{"formula": "GdZn (CsCl type, Pm-3m, Z = 1, 298 K)", "source": "measured", "cell volume": "47.01 Å³, or 23.50 Å³ per atom"}
{"formula": "BaZrN2 (P4/nmm, 8 atoms per cell, powder, diffraction)", "source": "measured", "cell volume": "145.3 Å³, or 18.16 Å³ per atom"}
{"formula": "K4HgAs2 (R-3m, hexagonal axes, 21 atoms per cell, diffraction)", "source": "measured", "cell volume": "796.6 Å³, or 37.93 Å³ per atom"}
{"formula": "SbPOCl8 (Pnma, 44 atoms per cell, diffraction)", "source": "measured", "cell volume": "1182 Å³, or 26.86 Å³ per atom"}
{"formula": "Ce2Co7B3 (P6/mmm, Z = 2)", "source": "measured", "cell volume": "286.8 Å³, or 11.95 Å³ per atom"}
{"formula": "YOF (R-3m, hexagonal axes, 18 atoms per cell)", "source": "measured", "cell volume": "239.7 Å³, or 13.32 Å³ per atom"}
{"formula": "ScFe2 (C14 MgZn2 type, P63/mmc, 12 atoms per cell, polycrystal, X-ray diffraction)", "source": "measured", "cell volume": "171.9 Å³, or 14.33 Å³ per atom"}
{"formula": "Se2O5 (P21/c, Z = 4, diffraction)", "source": "measured", "cell volume": "443.8 Å³, or 15.85 Å³ per atom"}
{"formula": "TbNi4Si (Cmmm, 12 atoms per cell, 1.5 K, neutron powder diffraction)", "source": "measured", "cell volume": "163.3 Å³, or 13.61 Å³ per atom"}
{"formula": "C4H8N5Cl (P-1, 36 atoms per cell, 291 K, diffraction)", "source": "measured", "cell volume": "354.6 Å³, or 9.85 Å³ per atom"}
{"formula": "MgTiO3 (ilmenite, R-3, hexagonal axes, Z = 6)", "source": "measured", "cell volume": "307.5 Å³, or 10.25 Å³ per atom"}
{"formula": "Er (hcp, P63/mmc, 2 atoms per cell, 298 K)", "source": "measured", "cell volume": "61.42 Å³, or 30.71 Å³ per atom"}
{"formula": "Mn7Pb3O15 (Cmcm, 200 atoms per cell, diffraction)", "source": "measured", "cell volume": "2337 Å³, or 11.68 Å³ per atom"}
{"formula": "C4H5Br (C2/c, 80 atoms per cell, 298 K, diffraction)", "source": "measured", "cell volume": "892.9 Å³, or 11.16 Å³ per atom"}
{"formula": "Rb3SbS4 (Pnma, 32 atoms per cell, diffraction)", "source": "measured", "cell volume": "1047 Å³, or 32.73 Å³ per atom"}
{"formula": "In2Ni3S2 (R-3m, hexagonal axes, 21 atoms per cell, powder XRD)", "source": "measured", "cell volume": "337.5 Å³, or 16.07 Å³ per atom"}